Computed values

When Sn$_2$GeSSe$_5$ (P3m1, no. 156) is calculated with LDA (remark: without LO-TO splitting), the top zone-centre optical mode is 311 cm⁻¹.
We ran r2SCAN+rVV10 on ordered Hg$_{0.5}$Zn$_{0.5}$Te (Cm, no. 8) (remark: without LO-TO splitting) and found that its top zone-centre optical mode is 182 cm⁻¹.
When BaSrScTaO$_6$ (Cm, no. 8) is calculated with PBEsol (remark: without LO-TO splitting), the top zone-centre optical mode is 817 cm⁻¹.
When A-site-ordered perovskite NdCu3Fe4O12 is calculated with r2SCAN+U (remark: without LO-TO splitting), the top zone-centre optical mode is 594 cm⁻¹.
We ran HSE06 on MgAu$_2$Al (P4/mmm, no. 123) (remark: without LO-TO splitting) and found that its top zone-centre optical mode is 263 cm⁻¹.
We ran PBEsol on Ba2AuP (Fm-3m) (-0.75% biaxial strain in the (111) plane) (remark: without LO-TO splitting) and found that its top zone-centre optical mode is 152 cm⁻¹.
When ordered W$_{0.5}$Mo$_{0.5}$Ru$_2$Ag (Amm2, no. 38) is calculated with PET-OMAD-S (machine-learned potential) (remark: without LO-TO splitting), the top zone-centre optical mode is 239 cm⁻¹.
We ran vdW-DF2 on Mg$_2$Al$_2$Te$_4$Se (P$\bar{3}$m1, no. 164) (uniaxially strained by -1% along [1$\bar{1}$00]) (remark: without LO-TO splitting) and found that its top zone-centre optical mode is 370 cm⁻¹.
When zinc aluminum selenide (Fd$\bar{3}$m, no. 227) is calculated with r2SCAN (remark: without LO-TO splitting), the top zone-centre optical mode is 385 cm⁻¹.
We ran r2SCAN on M'-gadolinium orthotantalate (+3% shear deformation between [010] and [100]) (remark: without LO-TO splitting) and found that its top zone-centre optical mode is 809 cm⁻¹.
When CaGeN (P4/nmm) (+3% uniaxial strain along [001]) is calculated with HISS (remark: without LO-TO splitting), the top zone-centre optical mode is 744 cm⁻¹.
When Nb$_2$S (P4/nmm, no. 129) (uniaxially strained by +1% along [110]) is calculated with r2SCAN+D3(BJ) (remark: without LO-TO splitting), the top zone-centre optical mode is 322 cm⁻¹.
When BaPdTe$_2$ (I$\bar{4}$m2, no. 119) is calculated with PBEsol (remark: without LO-TO splitting), the top zone-centre optical mode is 186 cm⁻¹.
When Rh$_4$Ni (I4/m, no. 87) is calculated with HSE06 (remark: without LO-TO splitting), the top zone-centre optical mode is 222 cm⁻¹.
When high-pressure clinoenstatite (MgSiO3) (C2/c) (-2.25% biaxial strain in the (001) plane, other dimensions held) is calculated with r2SCAN (remark: without LO-TO splitting), the top zone-centre optical mode is 1104 cm⁻¹. In experiments on unstrained MgSiO3 (R-3), the highest zone-centre phonon is 802 cm⁻¹ (powder, 293 K, Raman spectroscopy).
We ran r2SCAN on rock-salt LiBr (Fm-3m) (remark: without LO-TO splitting) and found that its top zone-centre optical mode is 158 cm⁻¹. Measurements on LiBr (Fm-3m) find a highest zone-centre phonon of 170 cm⁻¹ (film, far-infrared transmission).